Simulation summary

Q: What does MS1 give for an Ir dopant on an Ag site in CuAl2-type AgIn₂ (site fraction 1/8)?
A: The density of states within about 0.4 eV of the Fermi level is 0.379 states/eV per atom.

Experimentally, ZrSiS (P4/nmm) has a plasma energy of 3.17 eV (in the basal plane, 295 K, polarised reflectivity) and a plasma energy of 1.08 eV (along c, by polarised reflectivity).
Q: What does r²SCAN give for ZrSiS [P4/nmm]?
A: The plasma energy (a) is 3.0 eV and the plasma energy (c) is 1.1 eV.

As measured, unstrained GeSb2Te4 (stable, layered, R-3m) has a density of 6.467 g/cm³ (calculated from lattice parameters).
Q: What does r²SCAN+rVV10 give for GeSb₂Te₄ [R3m] (+1% isotropic strain within the (0001) plane)?
A: The lattice constant a is 4.265 Å, the lattice constant c is 42.51 Å, the density is 6.150 g/cm³, the mean distance to the nearest neighbour is 2.973 Å, the shortest distance from Sb to its first shell of neighbours is 2.992 Å and the longest distance from Sb to its first shell of neighbours is 3.180 Å.

Q: What does HSE06+D3 give for a sheet of ZrSeHI (two layers, turned 180°, Se over H)?
A: The theoretical smallest direct gap is 1.003 eV and the binding energy of the two layers is 0.237 J/m².

Q: What does r²SCAN+U+rVV10 give for Rb₂LiVI₆ [C2/m]?
A: The hole mass (along b) is 0.60 m_e and the hole mass (along c) is 1.1 m_e.

Q: What does WC give for NiAlGe [F-43m] (ε = +2.4% along [110], all other strain components zero)?
A: The density of states within about 0.2 eV of the Fermi level is 0.351 states/eV per atom and the mean Fermi velocity is 8.641 10⁵ m/s.

Task: estimate the r²SCAN result for CeBiNpN₂ [I4mm].
Answer: electrons per atom (filled shells, Ce 5d) 1.7, band centre from the Fermi level (filled shells, Ce 5d) -3.30 eV, electrons per atom (filled shells, Ce 4f) 1.0, band centre from the Fermi level (filled shells, Ce 4f) -1.45 eV, electrons per atom (filled shells, Bi 6s) 1.7 and band centre from the Fermi level (filled shells, Bi 6s) -10.42 eV

Q: What does r²SCAN give for LaNiPdGe₂ [P4/nmm]?
A: The electrons per atom (filled shells, La 5d) is 2.2, the band centre from the Fermi level (filled shells, La 5d) is -2.73 eV, the electrons per atom (filled shells, La 4f) is 0.2, the band centre from the Fermi level (filled shells, La 4f) is -1.98 eV, the electrons per atom (filled shells, Ni 3d) is 8.8 and the band centre from the Fermi level (filled shells, Ni 3d) is -2.12 eV.